Simulation summary

| compound | space group | case | method | result | observed |
|---|---|---|---|---|---|
| Sc$_{2}$Ru$_{4}$ZnGa | P4/mmm | - | r²SCAN | density 8.846 g/cm³; mean distance to the nearest neighbour 2.670 Å; lattice constant a 4.370 Å; lattice constant c 6.186 Å; mean distance from the Ru site to its 8 nearest neighbours 2.677 Å | - |
| Ag2In2GeSe6 | Cc | - | r2SCAN+rVV10 | density 5.73 g/cm³; energy above competing phases 7 meV/atom; cohesive energy 3.34 eV/atom | - |
| C18H10F8N2O2 | C2/c | - | r2SCAN+rVV10 | nearest neighbours (C–H) 1.09 Å; nearest neighbours (C–O) 1.23 Å; nearest neighbours (C–F) 1.33 Å; nearest neighbours (C–N) 1.35 Å; nearest neighbours (C–C) 1.38 Å | - |
| LaYO$_{3}$ | Ibca | - | r²SCAN | compliances at 0 K (S11) 8.96 1/TPa; compliances at 0 K (S22) 8.59 1/TPa; compliances at 0 K (S33) 8.59 1/TPa; compliances at 0 K (S12) -3.02 1/TPa; compliances at 0 K (S13) -3.18 1/TPa; compliances at 0 K (S23) -3.05 1/TPa | - |
| KNa$_{2}$SbCl$_{6}$ | R3 | - | r2SCAN+rVV10 | bulk over shear modulus 3.22; longitudinal sound speed 3.44 km/s; transverse sound speed 1.61 km/s; mean sound speed 1.81 km/s; Debye temperature 179 K; minimum lattice thermal conductivity 0.41 W/(m K) | - |
| NASICON-type RbZr$_{2}$(AsO$_{4}$)$_{3}$ | - | - | r²SCAN | energy of formation -2.3 eV/atom | - |
| O3-NaCoO$_{2}$ | R$\bar{3}$m | +1% biaxial strain in the (0001) plane | PBEsol | lowest optical phonon at the zone centre (negative if imaginary) 195.4 cm⁻¹; mean lattice thermal conductivity at 300 K 33.41 W/(m K); lattice thermal conductivity across the c axis at 300 K 43.96 W/(m K); lattice thermal conductivity along the c axis at 300 K 12.30 W/(m K); mean lattice thermal conductivity at 300 K with a single isotope of each element 33.43 W/(m K) | unstrained NaCoO2 (R-3m): thermal conductivity 37 W/(m K) (in the basal plane, 300 K) |
| Na$_{2}$PdO$_{2}$ | Immm | point defect $\mathrm{F_{O}}$, in the growth that favours it most | r2SCAN with HSE06 band edges | formation energy with Fermi level in mid gap 2.27 eV | - |
| SrCa$_{4}$P$_{8}$ | C2/m | - | r²SCAN | mean on site force constant (Sr) 91 N/m; mean on site force constant (Ca) 77 N/m; mean on site force constant (P) 159 N/m | - |
| NbTi$_{3}$C$_{2}$N$_{2}$ | I4/mmm | - | r²SCAN | volume 10 Å³/atom | - |
| ZnRh$_{2}$Se$_{4}$ | Fd$\bar{3}$m | point defect $\mathrm{V_{Rh}}$ | r2SCAN with HSE06 band edges | unpaired electrons (charge -1) 0.00; unpaired electrons (charge -2) 1 | - |
| CrN | P63/mmc | at 600 K | r²SCAN | lattice thermal conductivity within one 100 nm grain (a) 17 W/(m K); lattice thermal conductivity within one 100 nm grain (b) 17 W/(m K); lattice thermal conductivity within one 100 nm grain (c) 22 W/(m K) | - |